When Pt$_{5}$SbSi (P4/mmm) is calculated with MACE-MPA-0 (machine-learned potential), the enthalpy of formation is -0.44 eV atom⁻¹.

We ran r²SCAN+rVV10 on a two-dimensional (2D) nanosheet of HfNbSe$_{2}$Te$_{2}$ (P2/m) (2 layers) and found that its E$_{vac}$ − E$_{F}$ is 4.85 eV.

We ran DFT-PBE on CuIr$_{2}$Sn (Fm$\bar{3}$m) and found that its enthalpy of formation is 0.01 eV atom⁻¹.

We ran GW (G0W0@r²SCAN) on WMoO6 (P1) and found that its theoretical electronic band gap is 3.71 eV.

When Ba$_{3}$O$_{9}$Sc$_{2}$U (P$\bar{3}$m1) is calculated with DFT-r2SCAN, the calculated density is 6.54 g/cm^3, the decomposition energy ΔE$_{d}$ (compound minus competing phases) is -53 meV per atom and the cohesive energy of the solid is 6.55 eV atom⁻¹.

When vanadium(III) oxyfluoride (P2$_{1}$/c) is calculated with DFT-r2SCAN, the calculated density is 4.72 g/cm^3, the decomposition energy ΔE$_{d}$ (compound minus competing phases) is 41 meV per atom and the cohesive energy of the solid is 5.73 eV atom⁻¹. As measured, VOF (rutile, P42/mnm) has a density of 4.41 g/cm³ (X-ray density, X-ray cell).

When half-Heusler GeIrTa is calculated with the Wannier-Mott model (on r²SCAN's masses and permittivity), the exciton binding energy in the hydrogenic Wannier model is 0.010 eV and the effective Bohr radius of the Mott-Wannier exciton is 43.5 Å.

When BaY2NiO5 (Immm) is calculated with r²SCAN linear response, mean field, the Néel temperature in the mean-field approximation (linear response) is 278 K.

When Mg$_{3}$Te$_{10}$Zn$_{7}$ (P$\bar{4}$m2) is calculated with DFT-r2SCAN, the calculated density is 4.99 g/cm^3, the decomposition energy ΔE$_{d}$ (compound minus competing phases) is 13 meV per atom and the cohesive energy of the solid is 2.61 eV atom⁻¹.

When Ni$_{2}$Se$_{3}$Tl (R$\bar{3}$m) is calculated with r²SCAN+rVV10, the lowest zone-centre optical mode frequency is 47 cm-1 and the maximum phonon frequency ω$_{max}$ at Γ (with NAC) is 298 cm-1.

When GeTh (Fm$\bar{3}$m) is calculated with r²SCAN+rVV10, the atomic volume is 28.0 Å³/atom. As measured, it has a volume of 27.63 Å³/atom (diffraction).

When CsGdS$_{2}$ (R$\bar{3}$m) is calculated with r²SCAN+rVV10, the enthalpy of formation is -2.14 eV atom⁻¹.

When HfNbCo2 (Fm-3m) is calculated with DFT-r2SCAN, the maximum on-site magnetic moment is 1.55 μB, the μ_0M_s is 0.59 T, the magnitude of the spin polarization at the Fermi level is 79 % and the ferromagnetic stabilization energy relative to the lowest competing magnetic order is 11.5 meV per magnetic atom.

We ran DFT-r2SCAN on AuH$_{2}$Ra (Cmcm) and found that its enthalpy of formation is -0.38 eV atom⁻¹.

We ran a calculation of the electrons' pair interaction (RPA screening on LDA's bands, with Morel-Anderson retardation) on LiRuGa2 (Fm-3m) and found that its renormalised Coulomb pseudopotential (phonon energy 25 meV) is 0.10.

We ran SevenNet-l3i5 (machine-learned potential) on Al$_{3}$NiPtRh (P4mm) and found that its atomic volume is 13.5 Å³/atom.

When BLaPd$_{3}$ (Pm$\bar{3}$m) is calculated with DFT-r2SCAN, the enthalpy of formation is -0.56 eV atom⁻¹.

We ran r²SCAN+D3(BJ) on $\mathrm{V_{Se}}$[0] (site 2 of 3) in PtSe$_{3}$TeZr (P3m1) (24-atom cell) and found that its average nearest-neighbor outward relaxation at the defect site is 0.106 Å and its maximum host-atom displacement is 0.152 Å.

When Ba$_{5}$GeO$_{3}$ (C2/c) (no spin) is calculated with DFT-r2SCAN, the enthalpy of formation is -1.97 eV atom⁻¹.

When Pt$_{2}$ScTi (Fm$\bar{3}$m) is calculated with r²SCAN+rVV10, the calculated density is 12.11 g/cm^3, the cohesive energy of the solid is 6.36 eV atom⁻¹ and the N(E$_{F}$) is 0.99 per eV per atom.

When ThTi2N4 (Fd-3m) is calculated with DFT-r2SCAN, the atomic volume is 13.0 Å³/atom.

We ran DFT-r2SCAN on CoLi$_{3}$Ni$_{4}$O$_{8}$ (C2/m) and found that its theoretical band gap on the k-point mesh, which may exceed the true gap (0 if below 0.1 eV) is 0.00 eV.

When MnNiO$_{6}$Sb (Cmmm) is calculated with DFT-r2SCAN, the calculated density is 6.07 g/cm^3, the decomposition energy ΔE$_{d}$ (compound minus competing phases) is 48 meV per atom, the cohesive energy of the solid is 4.58 eV atom⁻¹ and the N(E$_{F}$) is 0.19 per eV per atom.

When As$_{4}$BaCu$_{4}$K (Cmmm) is calculated with r²SCAN+rVV10, the atomic volume is 19.2 Å³/atom.